First-principles data

Q: What does HSE06 give for Na2HBO2 [Cmcm]?
A: The computed smallest direct band-gap energy E<sub>g</sub>,dir is 6.24 eV and the computed band gap in the presence of spin-orbit coupling is 6.18 eV.

Task: estimate the HSE06 result for KNaCaTaAs3 [Pnma].
Answer: computed smallest direct band-gap energy E<sub>g</sub>,dir 1.67 eV

Task: estimate the HSE06 result for GeSiO<sub>4</sub> [P3<sub>1</sub>21, #152].
Answer: computed smallest direct band-gap energy E<sub>g</sub>,dir 6.61 eV

Task: estimate the r²SCAN+D4 result for zinc-blende GaN.
Answer: computed smallest direct band-gap energy E<sub>g</sub>,dir 2.24 eV
In the lab, GaN (F-43m) shows a band gap of 3.3 eV (zincblende, extrapolated to 0 K).

Q: What does HSE06 give for Ca(BF4)2 [C2/m]?
A: The computed smallest direct band-gap energy E<sub>g</sub>,dir is 10.35 eV and the computed band gap in the presence of spin-orbit coupling is 10.32 eV.

Task: estimate the HSE06 result for Li4PbO4 [Cmcm].
Answer: computed smallest direct band-gap energy E<sub>g</sub>,dir 3.00 eV and computed band gap in the presence of spin-orbit coupling 3.02 eV

Task: estimate the HSE06 result for Cu3PO4 [I-42m].
Answer: computed smallest direct band-gap energy E<sub>g</sub>,dir 1.66 eV, computed band gap in the presence of spin-orbit coupling 1.26 eV and computed lowest direct bandgap including spin-orbit interaction 1.58 eV

Q: What does HSEsol give for hashemite (CrBaO<sub>4</sub>)?
A: The computed smallest direct band-gap energy E<sub>g</sub>,dir is 4.57 eV.
In the lab, CrBaO4 (Pnma) shows a band gap of 2.6 eV.

Task: estimate the GW (G0W0@r²SCAN) result for In<sub>2</sub>Te<sub>5</sub>(I).
Answer: computed smallest direct band-gap energy E<sub>g</sub>,dir 1.67 eV, Z(VBM) 0.74, quasiparticle residue at the bottom of the conduction band 0.78, computed band gap in the presence of spin-orbit coupling 1.26 eV and computed lowest direct bandgap including spin-orbit interaction 1.47 eV

Task: estimate the r2SCAN result for HfZn<sub>3</sub>O<sub>5</sub> [Pca2<sub>1</sub>, #29].
Answer: computed smallest direct band-gap energy E<sub>g</sub>,dir 1.54 eV

Q: What does HSE06 give for C<sub>6</sub>H<sub>10</sub>O<sub>3</sub> [P3<sub>2</sub>, #145]?
A: The computed smallest direct band-gap energy E<sub>g</sub>,dir is 6.28 eV and the computed band gap in the presence of spin-orbit coupling is 6.28 eV.

Q: What does r2SCAN give for LiAsO<sub>3</sub> [C2/c, #15]?
A: The computed smallest direct band-gap energy E<sub>g</sub>,dir is 4.22 eV.

Task: estimate the HSE06 result for ZnCu<sub>2</sub>GeTe<sub>2</sub>S<sub>2</sub> [C2, #5].
Answer: computed smallest direct band-gap energy E<sub>g</sub>,dir 1.02 eV

Q: What does r2SCAN give for SrSiO<sub>3</sub> [P-1, #2]?
A: The computed smallest direct band-gap energy E<sub>g</sub>,dir is 5.15 eV.

Task: estimate the HSE06 result for C<sub>13</sub>H<sub>9</sub>FN<sub>4</sub>O<sub>4</sub> [P-1, #2].
Answer: computed smallest direct band-gap energy E<sub>g</sub>,dir 2.40 eV and computed band gap in the presence of spin-orbit coupling 2.40 eV

Task: estimate the r²SCAN+rVV10 result for MgRhF6 [C2/m].
Answer: computed smallest direct band-gap energy E<sub>g</sub>,dir 0.48 eV

Q: What does HSE06 give for C<sub>11</sub>H<sub>10</sub>Cl<sub>2</sub>N<sub>2</sub> [Cc, #9]?
A: The computed smallest direct band-gap energy E<sub>g</sub>,dir is 3.75 eV and the computed band gap in the presence of spin-orbit coupling is 3.75 eV.

Task: estimate the HSE06 result for AcHTe [P-6m2, #187].
Answer: computed smallest direct band-gap energy E<sub>g</sub>,dir 2.96 eV, computed band gap in the presence of spin-orbit coupling 2.56 eV and computed lowest direct bandgap including spin-orbit interaction 2.66 eV

Q: What does HSE06 give for Mn<sub>2</sub>Te<sub>3</sub>O<sub>8</sub> [C2/c, #15]?
A: The computed smallest direct band-gap energy E<sub>g</sub>,dir is 3.79 eV and the computed band gap in the presence of spin-orbit coupling is 3.72 eV.

Q: What does HSE06 give for monoclinic CsRbHfO3 [C2/c]?
A: The computed smallest direct band-gap energy E<sub>g</sub>,dir is 4.86 eV, the computed band gap in the presence of spin-orbit coupling is 4.85 eV and the computed lowest direct bandgap including spin-orbit interaction is 4.85 eV.

Q: What does r²SCAN+rVV10 give for NbRb<sub>7</sub>As<sub>4</sub> [Pmn2<sub>1</sub>, #31]?
A: The computed smallest direct band-gap energy E<sub>g</sub>,dir is 1.35 eV.
Experiment gives it a band gap of 1.8 eV.

Task: estimate the HSE06 result for CaBa<sub>2</sub>Sb<sub>2</sub> [P2<sub>1</sub>/c, #14].
Answer: computed smallest direct band-gap energy E<sub>g</sub>,dir 1.93 eV, computed band gap in the presence of spin-orbit coupling 1.83 eV and computed lowest direct bandgap including spin-orbit interaction 1.87 eV

Task: estimate the HSE06 result for Ca2Sn [Pnma].
Answer: computed smallest direct band-gap energy E<sub>g</sub>,dir 0.39 eV and computed band gap in the presence of spin-orbit coupling 0.37 eV
In experiments on it, the band gap is 0.9 eV (298 K) and the band gap is 0.9 eV (298 K, from conductivity slope or optical absorption edge, not stated which).

Q: What does HSE06 give for CdHg<sub>2</sub>S<sub>3</sub> [Cc, #9]?
A: The computed smallest direct band-gap energy E<sub>g</sub>,dir is 0.95 eV.

Q: What does r²SCAN+rVV10 give for Cs2CdSn3Se8 [P212121]?
A: The computed smallest direct band-gap energy E<sub>g</sub>,dir is 1.53 eV and the computed band gap in the presence of spin-orbit coupling is 1.45 eV.
In experiments on it, the band gap is 2.16 eV (orthorhombic).

Task: estimate the GW (G0W0@r²SCAN) result for Ge<sub>3</sub>O<sub>4</sub> [P4<sub>2</sub>/mbc, #135].
Answer: computed smallest direct band-gap energy E<sub>g</sub>,dir 3.96 eV, Z(VBM) 0.79, quasiparticle residue at the bottom of the conduction band 0.82, computed band gap in the presence of spin-orbit coupling 3.93 eV and computed lowest direct bandgap including spin-orbit interaction 3.95 eV

Q: What does QSGW give for In<sub>3</sub>Ru [P4<sub>2</sub>/mnm, #136] (at the r²SCAN equilibrium geometry)?
A: The computed smallest direct band-gap energy E<sub>g</sub>,dir is 0.87 eV.

Task: estimate the HSE06 result for Ru<sub>3</sub>Sr<sub>6</sub>O<sub>14</sub> [P3, #143].
Answer: computed smallest direct band-gap energy E<sub>g</sub>,dir 0.86 eV

Q: What does HSE06 give for SnCdCu<sub>2</sub>Se<sub>3</sub>S [Cm, #8]?
A: The computed smallest direct band-gap energy E<sub>g</sub>,dir is 0.74 eV.

Task: estimate the HSE06 result for Ba2OTe [P4/nmm].
Answer: computed smallest direct band-gap energy E<sub>g</sub>,dir 1.61 eV
Experiment gives it a band gap of 2.93 eV (single crystal, optical absorption edge).

Q: What does HSE06 give for chalcopyrite InLiSe<sub>2</sub> [I-42d, #122]?
A: The computed smallest direct band-gap energy E<sub>g</sub>,dir is 2.61 eV and the computed band gap in the presence of spin-orbit coupling is 2.49 eV.
Experimentally, InLiSe2 (Pna21) has a band gap of 2.86 eV and a band gap of 2.83 eV (300 K, UV-vis-NIR transmission).

Q: What does r²SCAN+rVV10 give for Sr<sub>4</sub>SiAt<sub>4</sub> [C2/m, #12]?
A: The computed smallest direct band-gap energy E<sub>g</sub>,dir is 0.85 eV, the computed band gap in the presence of spin-orbit coupling is 0.78 eV and the computed lowest direct bandgap including spin-orbit interaction is 0.85 eV.